{"formula": "Ag3AuTe2", "sg": "I4132", "xc": "DFT-r2SCAN", "calculated band gap [eV]": 0.31, "measured": "band gap = 0.58 eV (cubic petzite, powder, 300 K, UV-Vis-NIR diffuse reflectance)"}
{"formula": "Hf2AuSi2", "sg": "P4/mbm", "xc": "DFT-r2SCAN", "shear modulus [GPa]": 76.1, "Young's modulus [GPa]": 197, "Poisson ratio": 0.29, "density [g/cm³]": 12, "hydrostatic bulk modulus [GPa]": 159, "universal anisotropy index": 1.1}